Simulation summary

amorphous Ba-doped HfO2 (11 cation % Ba) / r²SCAN+rVV10 (remark: a learned potential made the glass) / density 8.74 g/cm³
InGeSe (R-3m, No. 166) / r²SCAN+rVV10 / energy of formation -0.4 eV/atom
WSe2 (P63mc, No. 186) / rVV10 (remark: doubtful: the k-mesh, or the interpolation on it, may be too coarse) / lattice thermal conductivity along the c axis at 300 K 1.220 W/(m K); vs measured: WSe2 (P63/mmc): thermal conductivity = 2.45 W/(m K) (along c, 295 K, time-domain thermoreflectance)
Ba3BeON2 (P4/mmm) / r²SCAN / electron density of states mass 0.74 m_e / effective density of conduction states at 300 K 1.6e+19 per cm³ / distance to the next conduction band 0.99 eV / hole mass 1.0 m_e / hole density of states mass 2.7 m_e / effective density of valence states at 300 K 1.1e+20 per cm³
Sc2VRu3 (P63/mmc, No. 194) / r²SCAN (remark: the magnetic order is undecided) / largest atomic moment 0.18 μB / magnetisation 0.00 T / size of the spin polarisation at Fermi level 0.00 % / lead of parallel spins over the best other order -1 meV per magnetic atom
Sc6AlB10S2(10-17) surface (P-6m2, No. 187) / r²SCAN / surface energy 1.7 J/m2
CsAl(NH2)4 (P4/n) / r²SCAN+rVV10 (remark: without LO-TO splitting) / top optical phonon 3561 cm-1
Na2CuMnO4 (P2/m) / r²SCAN / mean field temperature 273 K / magnon bandwidth 35 meV / slowest magnon speed 1.0 km/s
Ba4SnAs4 (P42/nmc, No. 137) / r²SCAN+rVV10 / elastic constant (C11) 63.7 GPa / elastic constant (C12) 33.4 GPa / elastic constant (C13) 25.3 GPa / elastic constant (C33) 62.9 GPa / elastic constant (C44) 16.5 GPa / elastic constant (C66) 31.1 GPa
Ca2Mg(PO4)2·2H2O (P-1), interstitial H, in the growth that favours it most / r²SCAN with HSE06 band edges / formation energy with Fermi level in mid gap 1.77 eV
AgGa(SeO4)2 (C2/m, No. 12) / r²SCAN / nearest neighbours (Se–O) 1.61 Å / nearest neighbours (Ga–O) 1.93 Å / nearest neighbours (Ag–O) 2.44 Å
Ra3SrCa2Mo2O12 (P-4m2, No. 115) / r²SCAN / energy above hull 21 meV/atom / cohesive energy 5.67 eV/atom / density 6.82 g/cm³ / formation energy with spin-orbit coupling -2.881 eV/atom